Rb2CmTe3O12 (C2/m) by DFT (r2SCAN) → hole mass 13° off the bc-plane normal 11 m_0, effective mass of holes at 13° to the c-axis 22 m_0, hole effective mass along b 30 m_0
Ti4Ni4In2BiSb (#82), (001) in-plane biaxial strain of -1.5% by hybrid DFT (HSE06) → minimum optical phonon frequency ω_min at the Γ point (imaginary modes negative) 94.09 cm-1
orthorhombic SrZnO2(101)/hexagonal CdS(10-10) interface by r²SCAN+rVV10 with HSE06 band edges → VBO (SrZnO2 relative to CdS) -0.60 eV, CBO (SrZnO2 relative to CdS) 1.06 eV
In5AlAs3Bi3 (#156), [11-20] axis strained by -3%, remaining dimensions unchanged by PET-OMat-S+D3(BJ) (machine-learned potential) → minimum optical phonon frequency ω_min at the Γ point (imaginary modes negative) 17.96 cm-1
cubic NaCl(100)/monoclinic Cu2SiSe3(010) interface, lattice match 2 by r²SCAN+rVV10 with HSE06 band edges → VBO (NaCl relative to Cu2SiSe3) -2.86 eV, CBO (NaCl relative to Cu2SiSe3) 2.41 eV
HgCd2Se2S (#36), F(S), at the chemical potential limit most favorable to the defect by r²SCAN+rVV10 with HSE06 band edges (remark: further charges may be stable) → formation energy with the Fermi level at midgap 0.54 eV
ZrSi2 (#137) by DFT-PBEsol → intrinsic resistivity at 300 K 22.8 μΩ-cm [expt.: ZrSi2 (Cmcm): resistivity = 35 μΩ cm (295 K)]
HgHBr (#1), same cell size and shape as HgHI by r²SCAN50 → computed minimum direct energy gap 4.359 eV
SnGa4S7 (#7), biaxially strained by +2% in the (001) plane, cell otherwise fixed by DFT (r2SCAN) → hole effective mass (harmonic mean over directions) 1.775 m_0, energy difference ΔE with respect to the unstrained lattice 4.464 meV per atom, direction-averaged in-plane stress σip (positive for tension) 1.666 GPa
junction between AlP and AlAs (substrate: GaAs0.4P0.6(110)) by HSE06+SOC → CBO (AlAs relative to AlP) 0.0964 eV, VBO (AlP relative to AlAs) -0.671 eV, computed Eg(AlP) 2.19 eV, computed Eg(AlAs) 1.62 eV
Bi2OS2 (Cmc21) by DFT (r2SCAN) → rigidity modulus 22.5 GPa, Young's modulus E 58.1 GPa, Poisson's ratio σ 0.29, volumetric mass density 7.28 g/cc, incompressibility K 45.1 GPa, universal elastic anisotropy index 1.6
BaLa2VN4 (#63) by DFT (r2SCAN) → average Bader charge of Ba 1.35 e, average Bader charge of La 1.76 e, average Bader charge of V 1.75 e, average Bader charge of N -1.66 e
KCr3O8 (C2/m) by hybrid DFT (HSE06) → computed electronic band gap 3.13 eV
β-Zr2N2S(0001)/orthorhombic MoO3(100) interface by r²SCAN+rVV10 with HSE06 band edges → VBO (Zr2N2S relative to MoO3) 2.80 eV, CBO (Zr2N2S relative to MoO3) 1.03 eV
PbAl2Si2O8 (#15) by DFT (r2SCAN) → second-order elastic constant C44 25.3 GPa, second-order elastic constant C55 35.0 GPa, second-order elastic constant C66 16.3 GPa, second-order elastic constant C15 26.1 GPa, second-order elastic constant C25 -9.3 GPa, second-order elastic constant C35 5.2 GPa
LaAu3Ge (#8) by DFT (r2SCAN) → lightness in the CIE L*a*b* color space 81, CIELAB a* -1, CIELAB b* 8, chroma (C*ab) 8
TlCdSb (#62), Cd(i)^0, 24-atom supercell, referenced to the pure elements by DFT-PBEsol → E_form 1.08 eV
Y5Ag4In (#123) by DFT (r2SCAN) → 4d orbital population per Y atom (occupied states) 2.1, Y 4d-band center vs. EF (occupied states) -1.93 eV, 4d orbital population per Ag atom (occupied states) 9.7, Ag 4d-band center vs. EF (occupied states) -5.23 eV, 5s orbital population per In atom (occupied states) 1.2, In 5s-band center vs. EF (occupied states) -5.82 eV
CeCmPo6 (#38) by r²SCAN+rVV10 → total magnetic moment 0.00 μB per formula unit
Ta5Cu (#65) by hybrid DFT (HSE06) → enthalpy of formation 0.12 eV atom⁻¹
CsAuCl2 (#194) by r²SCAN+rVV10 → magnitude of e²qQ/h at the Cl site 34.7 MHz, highest-frequency Cl NQR line 17.3 MHz
SmEr3S6 (#11), (30-1) facet, S termination above 2 S, S and 2 S, from the bulk band edges by hybrid DFT (HSE06) (remark: 4f levels left out) → surface ionization energy 6.76 eV
MgPdAgIn (#216) by DFT (r2SCAN) → imaginary dielectric function ε2 (interband only) at 0.5 eV 30, imaginary dielectric function ε2 (interband only) at 0.75 eV 6.1, imaginary dielectric function ε2 (interband only) at 1 eV 2.4, imaginary dielectric function ε2 (interband only) at 1.25 eV 1.3, imaginary dielectric function ε2 (interband only) at 1.5 eV 0.87, imaginary dielectric function ε2 (interband only) at 2 eV 0.71
TaVN (P3m1) by PET-OMat-S (machine-learned potential) → enthalpy of formation -0.87 eV atom⁻¹
BaPtBiAs (Cmcm) by r²SCAN+rVV10 → computed electronic band gap 0.00 eV
Cu5O4(PO4)2 (#2) by DFT (r2SCAN) → average electron effective mass 5.20 m_0
Cd3Zn2Se2Te3 (Imm2), +1% biaxial strain in the (010) plane by DFT-PBEsol → minimum optical phonon frequency ω_min at the Γ point (imaginary modes negative) 28.77 cm-1
ordered Cd0.5Zn0.5S (#26) by DFT (r2SCAN) → rigidity modulus 23.9 GPa, Young's modulus E 64.2 GPa, Poisson's ratio σ 0.34, volumetric mass density 4.50 g/cc, incompressibility K 68.0 GPa, universal elastic anisotropy index 0.22
rhombohedral BaTiO3 (#160) by PBEsol, for one domain at 0 K → magnitude of the longitudinal piezoelectric coefficient d33 along c 14.6 pC/N
ordered In0.5Al0.25Ga0.25S (#8), (010) in-plane biaxial strain of +1% by DD-r²SCANH → computed minimum direct energy gap 2.427 eV
Cu2HgSiSeTe3 (Cm) by HLE17 → computed minimum direct energy gap 0.462 eV
cubic BeSe(100)/rhombohedral CaCO3(10-14) interface by r²SCAN+rVV10 with HSE06 band edges → VBO (BeSe relative to CaCO3) 2.93 eV, CBO (BeSe relative to CaCO3) -0.87 eV